Simulation summary

When Sr-122 (SrFe$_2$As$_2$) (I4/mmm, tetragonal) is calculated with r2SCAN meta-GGA, the shear modulus is 32.7 GPa, the Young's modulus is 83.3 GPa, the Poisson's ratio is 0.27, the ρ$_{calc}$ is 5.80 g/cm³, the inverse volume compressibility is 60.6 GPa and the universal anisotropic index is 0.42. Experimentally, it has a density of 6.098 g/cm³ (ThCr2Si2 type, single crystal, 250 K, single-crystal x-ray diffraction) and a bulk modulus of 63.63 GPa (powder, 295 K, synchrotron X-ray diffraction in helium).
We ran r2SCAN meta-GGA on CsRbLa$_2$Si$_2$O$_8$ (P2$_1$, monoclinic) and found that its shear modulus is 34 GPa and its Young's modulus is 89 GPa.